DFT results

Formula, Symmetry, System, Method, Remark, Result, measured
BeMgSi2As4, I-4, electron carriers, HSE06+SOC, -, Seebeck coefficient at 900 K (doping 1e+18 per cm³) -624 μV/K; Seebeck coefficient at 900 K (doping 1e+19 per cm³) -428 μV/K; Seebeck coefficient at 900 K (doping 1e+20 per cm³) -250 μV/K; Seebeck coefficient at 900 K (doping 1e+21 per cm³) -117 μV/K, -
Te2As2Se, -, "neutral antisite Te on the Se sublattice in a sheet, 60-atom cell", LAK, -, ionization energy 4.87 eV, -
Pt8La3Sr, R3m, -, DFT-r2SCAN, -, interband ε2 (3 eV) 17; interband ε2 (5 eV) 8.7, -
Sn4PdRhCa2, Amm2, -, DFT-r2SCAN, -, mean Bader basin volume (Ca) 14.3 Å³; mean Bader basin volume (Rh) 23.3 Å³; mean Bader basin volume (Pd) 23.1 Å³; mean Bader basin volume (Sn) 26.6 Å³, -
high-temperature clinoenstatite (MgSiO3), C2/c, "Co on Mg's site, site 4e at 0 0.1 0.25", r2SCAN with HSE06 band edges, further charges may be stable, unpaired electrons (charge +2) 1; unpaired electrons (charge 0) 3; unpaired electrons (charge -1) 2, -
Zr8PdPt7Sn2Ge2Si4, Cm, -, DFT-r2SCAN, -, electron effective mass 0.99 electron masses, -
Pt2SeS, Fmmm, -1.5% uniaxial strain along [100], DFT-HSE06, -, longest distance from S to its first shell of neighbours 2.358 Å; mean transverse strain 0.316 %, -
AgLuBaTe3, Cmcm, -, r2SCAN+rVV10, -, field gradient Vzz (Ag) 1.53 ×10²¹ V/m²; field gradient's asymmetry (Ag) 0.70; field gradient Vzz (Ba) -1.62 ×10²¹ V/m²; field gradient's asymmetry (Ba) 0.11; quadrupole coupling size (Ba) 9.25 MHz; highest NQR line (Ba) 4.63 MHz, -
Rb2TeS4, C2/m, -, r2SCANh, -, theoretical least direct gap 2.47 eV; theoretical band gap with spin-orbit coupling 2.32 eV; density 3.39 g/cm³; energy above competing phases 23 meV/atom, -
Sn3O4, Pbam, -, PET-MAD-S 1.6 (machine-learned potential), -, volume 16.2 Å³ per atom, -
AlSCl, -, "neutral antisite Cl on the S sublattice in a sheet, 36-atom cell, from the pure elements", DFT-HSE06, doubtful: it includes the strain energy of another functional's geometry, formation energy 2.63 eV, -
Pt3U, Pm-3m, -, DFT-r2SCAN, -, volume 17.9 Å³ per atom, Pt3U (P63/mmc): volume 17.62 Å³/atom (diffraction)
Cu2Rh5Fe, I4/mmm, -, DFT-r2SCAN, -, plasma frequency 3.26 eV; rms Fermi velocity 2.41 ×10⁵ m/s; resistivity times mean free path 12.3 ×10⁻¹⁶ Ω m²; lowest plasma frequency 3.23 eV; highest plasma frequency 3.32 eV; resistivity times mean free path along best axis 12.2 ×10⁻¹⁶ Ω m², -
ScCuS2, C2/m, at 300 K, DFT-r2SCAN, -, lattice thermal conductivity (a) 3.3 W/(m K); lattice thermal conductivity (b) 3.9 W/(m K); lattice thermal conductivity (c) 2.9 W/(m K), -
Nb2CaO4, Pbcm, "N substituting for O, site 8e at 0.01 0.14 0.5, in the growth that favours it most", r2SCAN with HSE06 band edges, -, formation energy with Fermi level at valence band top (charge 0) 1.11 eV; formation energy with Fermi level at valence band top (charge -1) 1.18 eV, -
Ni2YGe3, I4/mmm, -, DFT-r2SCAN, -, reflectance (450 nm) 47 %; reflectance (550 nm) 45 %; reflectance (633 nm) 49 %; reflectance (650 nm) 49 %, -
WVCa2O6, I4/m, -, r2SCAN+U, -, field gradient Vzz (Ca) -4.14 ×10²¹ V/m²; field gradient's asymmetry (Ca) 0.02; quadrupole coupling size (Ca) 4.08 MHz; highest NQR line (Ca) 0.874 MHz; field gradient Vzz (V) -6.94 ×10²¹ V/m²; field gradient's asymmetry (V) 0.08, -
In3Ni2Mn, P4/mmm, at 4.5 GPa, PET-OMat-S (machine-learned potential), -, volume 15.1 Å³ per atom, -
PdNiNa2F8, Cmmm, -, r2SCAN+U, -, hole mass (along a) 5.2 m_e; hole mass (along c) 31 m_e; hole mass (along b) 39 m_e, -
1L-WSi2N4/1L-PtSSe, -, -, r2SCAN+rVV10 with HSE06 band edges, this method failed a lab check: barrier for holes, hole barrier from the lower sheet into the upper -0.279 eV, -
ScCuBaS3, Cmcm, "(100) surface plane, ScCuBaS3-terminated, with ScCuBaS3 beneath", DFT-r2SCAN, -, outer atoms move out from slab middle (Sc) -0.45 Å; outer atoms move out from slab middle (Ba) 0.11 Å; outer atoms move out from slab middle (Cu) -0.29 Å, -
Sc6SbO12, R-3, -, DFT-r2SCAN, the magnetic order is undecided, magnetic moment 0.05 μB per atom, -
"glassy O-Zr (33.3 at.% Zr, balance O)", -, -, r2SCAN+rVV10, a learned potential made the glass; this method failed its lab check; its conductivities tend to be low, Allen-Feldman thermal conductivity (600 K) 1.25 W/(m K), -
CuNi4Ca2Ge3, P-4m2, -, DFT-r2SCAN, -, interband ε2 (0.5 eV) 63; interband ε2 (0.75 eV) 40; interband ε2 (1 eV) 29; interband ε2 (1.25 eV) 20; interband ε2 (1.5 eV) 16; interband ε2 (2 eV) 13, -
Ca6SiBi2, P-62m, -, r2SCAN+rVV10, -, magnetisation 0.084 T; spin polarisation at Fermi level 100 %, -
NiBaCl6, R-3m, at 4 GPa, DFT-PBEsol, doubtful: two programs disagree under PBEsol, reflectance at 589 nm 28.35 %, -
InAu2Mg, Pm, -, DFT-r2SCAN, -, reflectance (450 nm) 73 %; reflectance (550 nm) 74 %; reflectance (633 nm) 72 %; reflectance (650 nm) 72 %, -
Ni7Ta3, P-1, -, DFT-r2SCAN, -, bulk modulus 242 GPa, -
PdGeBi, C2/m, "(100) surface plane, 17.5 Å film", DFT (LDA), -, work function 4.35 eV, -
UO3, Pnma, -, DFT-r2SCAN, -, density 6.55 g/cm³; energy above competing phases -80 meV/atom; cohesive energy 6.73 eV/atom, UO3 (phase not stated): density 7.29 g/cm³ (288 to 298 K)
yavapaiite-type BaTiP2O8, -, -, DFT-r2SCAN, -, electron effective mass 3.20 electron masses, -
AuNaSb, F-43m, -, "the bands' velocities (r2SCAN, with PBEsol's spin-orbit correction)", -, "plasma energy in r2SCAN, with any correction for spin-orbit coupling 5.14 eV", -